RhPd$_{3}$Ge$_{2}$ [Pmc2$_{1}$, no. 26] by r2SCAN → principal component of the electric field gradient at the rhodium site 1.72 ×10²¹ V/m², EFG asymmetry parameter η at the Rh site 0.87
ScFe6Sn6 [P6/mmm] by PBEsol → plasma frequency per spin channel 1.3 eV, Fermi-level DOS for each spin direction 0.32 per eV per atom, λ$_{ep}$ in each spin channel 0.42, transport e-ph coupling strength for each spin direction 0.43
CuPd$_{2}$S$_{4}$ [Fd$\bar{3}$m, no. 227] by r2SCAN → volume-specific absorption cross-section σ$_{abs}$/V of a small sphere in H₂O (400–700 nm) 19 μm²/μm³, volume-specific absorption cross-section σ$_{abs}$/V of a small sphere in H₂O (700–1350 nm) 4.7 μm²/μm³
InGa$_{3}$As$_{2}$Sb$_{2}$ [R3m, no. 160] by r2SCAN → lowest zone-centre optic mode frequency (negative when imaginary) 38.30 1/cm
K$_{2}$Sm$_{2}$NpSe$_{6}$ [C2/m, no. 12] by r²SCAN+rVV10 (remark: 4f levels left out) → E above hull 28 meV per atom, D$_{calc}$ 5.16 g cm⁻³, net magnetic moment excluding 4f moments 0.00 μB per formula unit
TaAu$_{5}$ [C2/m, no. 12] by r2SCAN (remark: without LO-TO splitting) → highest phonon wavenumber at q = 0 (without LO–TO splitting) 158 1/cm
InCrO$_{4}$F [C2/m, no. 12] by r2SCAN → electron effective mass m$_{n}$* (density of states) 5.6 m_e, conduction-band effective DOS at room temperature 3.3e+20 cm⁻³, energy separation to the next conduction band 0.36 eV, effective mass (holes) 4.1 m_e, effective hole mass for density of states calculations 4.5 m_e, effective density of states at the valence band edge at room temperature 2.4e+20 cm⁻³
Li2NiO2 [P-3m1], spins up-up-down by HSE06 → net magnetization 0.13 μB/atom
YZr$_{2}$Al [P4/mmm, no. 123], keeping the ScZr$_{2}$Al lattice by optPBE-vdW → lowest zone-centre optic mode frequency (negative when imaginary) 153.1 1/cm
K$_{2}$CuNbS$_{4}$ [Fddd, no. 70] by r²SCAN+rVV10 → principal component of the electric field gradient at the sulfur site 3.99 ×10²¹ V/m², EFG asymmetry parameter η at the S site 0.39, S quadrupolar coupling magnitude 6.70 MHz, highest S NQR frequency 3.43 MHz
Sc$_{2}$CO [R$\bar{3}$m, no. 166] by PBEsol → lowest zone-centre optic mode frequency (negative when imaginary) 80.83 1/cm
CaZn$_{2}$(PO$_{4}$)$_{2}$ (calcium zinc phosphate) [P$\bar{1}$, no. 2] by r2SCAN → dE_g/dP 48.1 meV/GPa, calculated volume deformation potential of the band gap a$_{V}$ -3.16 eV, calculated V(∂E$_{g}$^dir/∂V) -3.60 eV, bulk modulus under hydrostatic loading 65.7 GPa
Gd$_{6}$C$_{3}$Cl$_{5}$ [C2/m, no. 12] by r²SCAN, at 300 K with vibrations → r2SCAN volume at room temperature including vibrational effects 22.41 A^3/atom; vs observed: volume = 22.19 Å³/atom (diffraction)
2H-tungsten diselenide, pair made of selenium-site phosphorus and a tungsten monovacancy by HSE06 (remark: P_Se–v_W(0) can rearrange into a lower defect; P_Se–v_W can rearrange into a lower defect) → acceptor ionization energy (0/-1) 0.38 eV, (0/-1) defect level below the bottom of the conduction band 1.07 eV
(011)-oriented LuCu$_{2}$ surface [Imma, no. 74], Cu-terminated, with LuCu beneath by r2SCAN → surface energy γ 1.36 J/m²
hexagonal zinc telluride [P6$_{3}$mc, no. 186], tellurium-site antimony, in the growth limit that most favours this defect by r²SCAN+rVV10 with HSE06 band edges → formation energy (E$_{F}$ = E$_{g}$/2) 0.06 eV
TiGaAl [I4$_{1}$/amd, no. 141] by r2SCAN → reflectance at 450 nm 46 %, reflectance at 550 nm 54 %, reflectance at 633 nm 54 %, reflectance at 650 nm 54 %
BaTaVO$_{6}$ [P3, no. 143] by HSE06 → calculated smallest direct band-gap energy E$_{g}$,dir 4.11 eV, calculated energy gap including spin-orbit interaction 4.06 eV, calculated spin-orbit-corrected direct band-gap energy 4.09 eV
AgGa [P$\bar{6}$m2, no. 187] by PBEsol → Debye characteristic temperature from elastic data 221.7 K
x-Ca2SiO4 [P21/c], at 300 K by r2SCAN → lattice thermal conductivity (κ$_{l}$) along [100] 1.4 W/(m·K), b-direction phonon thermal conductivity k$_{ph}$ 1.2 W/(m·K), κ$_{L}$ along c 1.3 W/(m·K)
HP2-SiS2 [P21/c], S vacancy, site 4e at 0.41 0.14 0.58 by r²SCAN with HSE06 band edges → no. of unpaired e⁻ (charge +2) 0.00, no. of unpaired e⁻ (charge 0) 0.00, no. of unpaired e⁻ (charge -1) 1, no. of unpaired e⁻ (charge -2) 0.00
SrP$_{2}$Se$_{6}$ [P2$_{1}$, no. 4] by r2SCAN → calculated bandgap 0.54 eV
Mn$_{2}$CuGa [Fm$\bar{3}$m, no. 225] by r2SCAN → stabilisation energy of non-collinear magnetic order with respect to the lowest-energy collinear order 71.2 meV per magnetic atom, energy gain of noncollinear order at fixed geometry 65.8 meV per magnetic atom, energy gain of noncoplanar order over the lowest coplanar or collinear state 0.0 meV per magnetic atom, stabilization energy of the most stable spin configuration found, collinear or not, relative to the trial's own configuration 71.2 meV per magnetic atom, angle between the closest noncollinear magnetic moments 99 degrees, net magnetic moment per magnetic atom with unconstrained spin directions 2.42 μ_B
Mg$_{2}$HfIn$_{4}$ [Cmmm, no. 65] by r2SCAN → bulk elastic modulus 60 GPa
(103)-oriented Sr$_{3}$TiRuO$_{7}$ surface [I4mm, no. 107], O-terminated, with Sr and RuO beneath by r2SCAN → WF 2.71 eV
Na2ZnCoF6 [P21/c] by r²SCAN+U → Neel temperature 1.1 K, magnetic transition temperature (MFA) 2.3 K, Curie–Weiss θ -4.9 K, spin-wave bandwidth 0.63 meV, maximum spin-wave velocity 0.37 km s⁻¹
ZnZrNb$_{2}$O$_{8}$ [P2, no. 3], oxygen-site nitrogen, 2e (0.28, 0.8, 0.81), under optimal growth conditions for forming this defect by r²SCAN with HSE06 band edges (remark: further charges may be stable) → formation energy (E$_{F}$ = E$_{g}$/2) 2.11 eV
ordered NbTe$_{1.5}$Se$_{0.5}$ [P$\bar{6}$m2, no. 187] by r²SCAN+rVV10 → D$_{calc}$ 6.79 g cm⁻³
Y$_{4}$Pd$_{12}$P [Im$\bar{3}$m, no. 229] by r2SCAN → L* 78, a* value -3, b* -2, CIELAB chroma 3
Ag$_{2}$NiPbO$_{4}$ [P2/m, no. 10], keeping the Na$_{2}$NiPbO$_{4}$ lattice by PBEsol+DMFT → largest persistent d-electron local moment in the paramagnet 1.856 μ_B, largest instantaneous d-shell moment m$_{inst}$ 1.899 μ_B
Hf3FeRu2 [P4/mmm] by r2SCAN → ħω_p 3.40 eV, root-mean-square Fermi velocity 5.55 ×10⁵ m/s, electrical resistivity times electron MFP 25.3 ×10⁻¹⁶ Ω m², minimum plasma frequency 2.61 eV, maximum plasma energy ħω_p 3.74 eV, ρλ product along the best axis 20.7 ×10⁻¹⁶ Ω m²
amorphous Ge$_{0.22}$Sb$_{0.22}$Te$_{0.56}$ by r²SCAN with HSE06's shift (remark: a learned potential made the glass; this method failed a lab check: Tauc gap, between like materials) → calculated optical gap E$_{opt}$ from Tauc extrapolation 0.618 eV